DFT results

According to r2SCAN meta-GGA, the (010) face of Zn3Mo2O9 [P21/m, #11] (top layer half a layer of Zn, then 2 O) has an occupied surface-state level above the bulk VBM of 0.17 eV, a surface LUMO depth below the bulk conduction band minimum of 0.34 eV and a mean of the two principal surface stresses (tension positive) of 0.2 N/m.
At the r2SCAN meta-GGA level, Sr2Ir12Si7 [P-3] shows a reflectivity for light of wavelength 450 nm of 49 %, a reflectivity for light of wavelength 550 nm of 52 %, a reflectivity for light of wavelength 633 nm of 55 % and a reflectivity for light of wavelength 650 nm of 56 %.
At the r2SCAN+rVV10 level, CsLiBi2Se4 [Cmcm, #63] shows a principal EFG component Vzz at the Cs site of -4.12 ×10²¹ V/m², a quadrupole asymmetry parameter for cesium of 0.40, a modulus of the cesium nuclear quadrupole coupling e²Qq/h of 0.342 MHz, a highest nuclear quadrupole resonance frequency of cesium of 0.072 MHz, a principal EFG component Vzz at the Li site of -0.095 ×10²¹ V/m² and a quadrupole asymmetry parameter for lithium of 0.41.
According to r2SCAN meta-GGA, the (0001) face of BSe [R-3m, #166] has a surface energy per unit area of 0.03 J/m².
According to r2SCAN meta-GGA, the (110) face of Sc5Te4 [I4/m, #87] has a surface energy per unit area of 0.41 J/m².
At the HSE06 hybrid DFT level, Cu4TiSe4 [I-42m] shows a calculated direct gap Eg^dir of 2.46 eV and a calculated energy gap including spin-orbit interaction of 2.06 eV. In the lab, Cu4TiSe4 (cubic, sulvanite-related 2x2x2 superstructure, F-43c) shows a smallest direct gap of 1.31 eV (powder, diffuse reflectance) and a band gap of 1.15 eV (film, spectroscopic ellipsometry).
According to r2SCAN+SOC, Fe4Pd3Pt [Pmma, #51] has an orbital magnetic moment of platinum with spins along the b axis of 0.087 Bohr magnetons.
According to r2SCAN meta-GGA, the (0001) face of Y5Pb3 [P63/mcm, #193] has a work function φ of 2.60 eV.
According to r2SCAN+rVV10, MgTi8S16 [P-3m1] has a D(EF) of 0.43 per eV per atom.
According to r2SCAN meta-GGA, Ba5Ga2As [I4/mcm, #140] has a nearest-neighbour Ga–Ga distance of 2.53 Å, a first-neighbor distance r(Ba–Ga) of 3.49 Å and a first-neighbor distance r(Ba–As) of 3.61 Å.
According to HSE06 hybrid DFT, Ag5H2F12 [P21/c, #14] has a calculated band gap of 2.54 eV.
According to r2SCAN+U, Cu2AlCrO4 [P-3m1, #164] (at 600 kelvin) has a κL of 22 W/mK, a lattice thermal conductivity without isotope scattering of 22 W/mK, a lattice thermal conductivity at a grain size of 100 nm of 14 W/mK, a thermal diffusivity due to phonons of 5.9 mm²/s, a volumetric heat capacity at constant volume of 3.65 MJ/(m³ K) and a heat-capacity-weighted relative anharmonic linewidth (% of phonon frequency) of 2.8.
At the r2SCAN meta-GGA level, ordered Ba0.5Sr0.5 [P21/m, #11] shows a K0 of 10 GPa.
At the BEEF-vdW level, the (100) surface of Y4CoAg [C2/c] (8.1 Å film) (remark: doubtful: the cells may differ in a second way, such as a distortion that only some of them made, so their differences needn't come from the stated change) shows a work function φ of 3.31 eV.
According to r2SCAN meta-GGA, C1b MnPtSb has a real dielectric function ε1(633 nm) of 6.1 and a dielectric loss factor ε″ at 633 nm wavelength of 4.8.
According to HSE06 hybrid DFT, RhPt5Ru4 [P4/mmm] has a heat of formation of 0.08 eV atom⁻¹.